Computed values

Experiment gives Co2FeSi (Fm-3m) a = 5.64 Å (298 K). r2SCAN gives Co2FeSi [Fm-3m] a cell parameter a of 5.600 Å.
r2SCAN gives GdOs2GeSi [I4mm] a Drude plasma frequency of 4.53 eV, a root mean square (RMS) electron velocity on the Fermi surface of 5.00 ×10⁵ m/s, a bulk resistivity × electron mean free path of 12.7 ×10⁻¹⁶ Ω m², a minimum plasma energy ħω_p of 3.97 eV, a largest intraband plasma frequency of 5.48 eV and a resistivity scaling figure of merit ρλ for the best axis of 9.26 ×10⁻¹⁶ Ω m².
r²SCAN+D3(BJ)-ATM gives Ca3 Nb2 O8 [No. 12] (remark: doubtful: it includes the strain energy of another functional's geometry) a formation energy from the elements of -3.19 eV/atom.
r2SCAN gives ordered Ta₁.₅Nb₀.₅Mn [No. 123] an incompressibility of 225 GPa.
r2SCAN gives Ag1 Nb1 O5 Ti1 [No. 2] a theoretical band gap Eg of 2.21 eV.
r2SCAN gives La2 Pd1 Pt1 Sn4 [No. 38] a nearest-neighbour Pd–Sn distance of 2.60 Å, a nearest-neighbour Pt–Sn distance of 2.60 Å and a nearest-neighbour La–Sn distance of 3.50 Å.
r²SCAN with HSE06 band edges gives a lithium substitutional on strontium (Li_Sr) in α-tristrontium phosphate [No. 166] (Wyckoff 6c, x = 0, y = 0, z = 0.21) (remark: further charges may be stable) a number of unpaired electrons (q = 0) of 1 and a number of unpaired electrons (q = -1) of 0.00.
HSE06, with r²SCAN's spin-orbit correction predicts that Bi6 Mo1 O12 [No. 148] has a theoretical photodiode Eg of 2.49 eV.
r2SCAN gives HgCr4Se8 [F-43m] a Cr spin moment magnitude (with SOC) of 2.83 μB, a Se spin moment magnitude (with SOC) of 0.21 μB and a total spin magnetic moment with spin-orbit coupling of 10.22 μB per formula unit.
r²SCAN+rVV10 predicts that Pa1 Se4 Sm1 [No. 12] has a Vzz at the Pa nucleus of 20.8 ×10²¹ V/m² and a quadrupole asymmetry parameter for protactinium of 0.29.
a learned potential gives amorphous Ge22Si15Se63 a mass density of 3.735 g/cc, a number density of 32.161 atoms/nm³ and an average coordination number Z of 2.727.
vdW-DF3-opt2 predicts that Au1 Sb1 Sr2 [No. 38] has a mean atomic volume of 31.3 Å³/atom.
HSE06 predicts that the (10-11) surface of Ta2Mo5 [R-3m] (11.4 Å film) has a theoretical band gap Eg of 0.00 eV.
HSE06 predicts that the (-111) surface of C12H12Br3N2Sb [P-1] (ending in H (out of CH2) over H, half a plane of H, half a plane of H, CH (out of CH2) and C, from the bulk band edges) has a surface ionization potential (IP) of 5.79 eV.
MACE-MPA-0 (machine-learned potential) gives PdNi2AgSn2 [Cmmm] an incompressibility of 94 GPa.
PBEsol predicts that the (010) surface of In2AlSb3 [Pmmn] (11.7 Å film) has a theoretical band gap Eg of 0.00 eV.
r²SCAN with HSE06 band edges predicts that a nitrogen interstitial (Nᵢ) in 2H-aluminium nitride (under the most favorable growth conditions for the defect) has a defect formation energy at the valence band maximum (q = +3) of 2.97 eV, a defect formation energy at the valence band maximum (q = +2) of 3.02 eV, a defect formation energy at the valence band maximum (q = +1) of 3.56 eV, a defect formation energy at the valence band maximum (q = 0) of 5.91 eV, a defect formation energy at the valence band maximum (q = -1) of 8.72 eV and a defect formation energy at the valence band maximum (q = -2) of 14.79 eV.
r²SCAN+U gives Co1 O6 Ru1 Ti1 [No. 163] an O 2p electron count per atom (filled states) of 4.8 and a mean energy of the filled oxygen 2p states measured from the Fermi level of -3.42 eV.
Experiment gives Zn2Te3O8 (C2/c) a formation enthalpy of -1722 kJ/mol (powder, 298.15 K, acid-solution calorimetry in 5 N HCl). PBE0 predicts that zincospiroffite (Zn₂Te₃O₈) has a formation energy from the elements of -1.18 eV/atom.
r2SCAN gives Ge2 Hf2 Pt1 [No. 12] a worst-axis ρ0λ of 40.5 ×10⁻¹⁶ Ω m².
r²SCAN+rVV10 predicts that Br9 Cs3 Pu2 [No. 164] has a ΔE_hull of 24 meV atom⁻¹, a cohesive energy (E_coh) of 3.66 eV/atom, a ρ of 5.01 g/cc and an energy of formation including the spin-orbit interaction of -1.992 eV/atom.
MACE-MPA-0 (machine-learned potential) predicts that Al4 Cu1 Ni2 [No. 166] has a lowest zone-center optical phonon frequency (negative if imaginary) of 110.1 cm⁻¹.
HSE06 predicts that Ca1 O10 S3 (001) [No. 14] (outermost layer O (out of 3 O), subsurface O, S, O, 2 O (out of 3 O), SO, O, O, CaO₂, 2 S, CaO₂, O, O, SO, 3 O, O, S, O, O, S, O, 3 O, SO and 2 O, from the bulk band edges) has a CBM depth below vacuum of 2.83 eV.
r²SCAN with HSE06 band edges gives a lithium substitutional on calcium (Li_Ca) in Al2 Ca3 P4 [No. 15] (8f site at (0.12, 0.37, 0.97), most favorable growth conditions for the defect) a defect formation energy at the valence band maximum (q = +1) of 1.90 eV, a defect formation energy at the valence band maximum (q = 0) of 1.21 eV and a defect formation energy at the valence band maximum (q = -1) of 1.23 eV.